Measured properties

According to lab measurements, NiAsS (gersdorffite, P213, Z = 4) has a unit-cell volume of 184 Å³.
In the laboratory, Ho5Ni2Sb (I4/mcm, 32 atoms per cell, diffraction) shows a unit-cell volume of 763 Å³.
According to lab measurements, Bi2Se2Te (skippenite, R-3m, hexagonal axes, 15 atoms per cell) has a unit-cell volume of 441 Å³.
In the laboratory, Rb2CrF6 (Fm-3m, Z = 4, diffraction) shows a unit-cell volume of 619 Å³.
In the laboratory, HoNi4In (MgCu4Sn type, F-43m, Z = 4) shows a unit-cell volume of 344 Å³.
In the laboratory, Ni3H2Se3O10 (P-1, Z = 2, diffraction) shows a unit-cell volume of 438 Å³.
In the laboratory, La2O3 (bixbyite type, Ia-3, 80 atoms per cell) shows a unit-cell volume of 1470 Å³.
In the laboratory, C5H9O3N (P21/c, Z = 4, 295 K, diffraction) shows a unit-cell volume of 621 Å³.